| formula | space group | case | theory | remark | result | experiment |
|---|---|---|---|---|---|---|
| CsCr5Te4S4 | C2/m | - | GGA-PBE | - | mean atomic volume 23 Å³ per atom | - |
| U-Au-Al compound UAuAl | Pnma, No. 62 | - | r2SCAN meta-GGA | - | density 12.01 g/cc; energy relative to competing phases 15 meV/atom; energy of cohesion 4.59 eV atom⁻¹; total density of states (TDOS) at EF 0.86 per eV per atom | - |
| lithium aluminum rhenium oxide (Li2AlReO6) | R3, No. 146 | - | r2SCAN meta-GGA | - | mean atomic volume 9 Å³ per atom | - |
| ZrNi | Pm-3m | no spin | r2SCAN meta-GGA | - | mean atomic volume 16 Å³ per atom | ZrNi (Cmcm): volume 16.65 Å³/atom (diffraction) |
| YGaInN3 | P3m1 | - | MACE-MPA-0 (machine-learned potential) | - | lowest optical-branch frequency at the BZ center (negative for an imaginary mode) 34.78 cm-1 | - |
| D03 Cu3Al | - | +2.4% biaxial strain in the (001) plane | EAM (force field) | without LO-TO splitting | ω_max(Γ) 353 cm-1 | - |
| Co2NiBe3 | P4/nmm | - | r2SCAN meta-GGA | the magnetic order is undecided | net magnetic moment μ 0.0 μ_B/atom | - |
| U-Nb compound UNb3 | P4/mmm, No. 123 | - | GGA-PBE | - | mean atomic volume 19 Å³ per atom | - |